Simulation summary

TlSbO$_3$ in Pbcm, No. 57 / r²SCAN+rVV10 / calculated bandgap energy 1.56 eV
ordered WSe$_{1.5}$S$_{0.5}$ in R3m, No. 160 / GFN1-xTB (tight binding) (remark: doubtful: it relaxed to a cell whose proportions differ from the given one's by over 8%) / calculated bandgap energy 1.40 eV
ordered Mg$_{0.5}$Zn$_{0.5}$O in P$\bar{6}$m2, No. 187 / GW (G0W0 from PBE) / calculated bandgap energy 3.00 eV [observed: Mg0.5Zn0.5O (alloy): band gap 4.5 eV (film, metastable solid solution)]
La2MgSi2Te2 in P-3m1 / r²SCAN / calculated bandgap energy 0.00 eV
Li$_8$TeO$_3$ in Pm$\bar{3}$m, No. 221 / LDA / calculated bandgap energy 1.65 eV
KVMo$_2$O$_9$ in Cm, No. 8 / r²SCAN / calculated bandgap energy 2.22 eV
B2 RuZr in Pm$\bar{3}$m, No. 221 / PBE / calculated bandgap energy 0.00 eV
BaSe$_3$ (barium triselenide) in P$\bar{4}$2$_1$m, No. 113 / HSE06 / calculated bandgap energy 1.91 eV [observed: band gap 1.6 eV (powder, optical absorption edge)]
RuPSe in P21/c / an optimally tuned hybrid with spin-orbit coupling / calculated bandgap energy 1.54 eV
PbFCl-type BaFI / PBEsol / calculated bandgap energy 3.74 eV
Li$_2$PbO$_3$ (lithium metaplumbate) in C2/c, No. 15 / HSE06 / calculated bandgap energy 2.40 eV
Mg$_2$SiS$_4$ in Pna2$_1$, No. 33, NM calculation / r²SCANh / calculated bandgap energy 4.28 eV